Computed values

HfSn$_{3}$S$_{8}$ (P2, monoclinic)
functional: hybrid DFT (HSE06)
cell volume per atom: 22.0 Å3/atom

BaMgTaN$_{3}$ (C2/c, monoclinic), ISPIN = 1
functional: DFT (r2SCAN)
cell volume per atom: 14.7 Å3/atom

CuAu-ordered CuInS$_{2}$
functional: DFT (r2SCAN)
cell volume per atom: 21.2 Å3/atom
experimental value: CuInS2 (I-42d): volume 21.20 Å³/atom (diffraction)

CaCoN3 (Pmma)
functional: DFT (r2SCAN)
cell volume per atom: 13.9 Å3/atom

CuMgO2 (#141)
functional: r2SCAN+U
cell volume per atom: 9.5 Å3/atom

NaMn$_{2}$Sb$_{3}$O$_{6}$ (C2/m, monoclinic)
functional: r2SCAN+U
cell volume per atom: 14.2 Å3/atom

CdF$_{2}$ (P3m1, trigonal)
functional: rVV10
cell volume per atom: 14.0 Å3/atom
experimental value: CdF2 (Fm-3m): volume 13.03 Å³/atom (diffraction)

InB$_{2}$P$_{2}$As (P3m1, trigonal)
functional: PET-OMAD-S (machine-learned potential)
cell volume per atom: 16.2 Å3/atom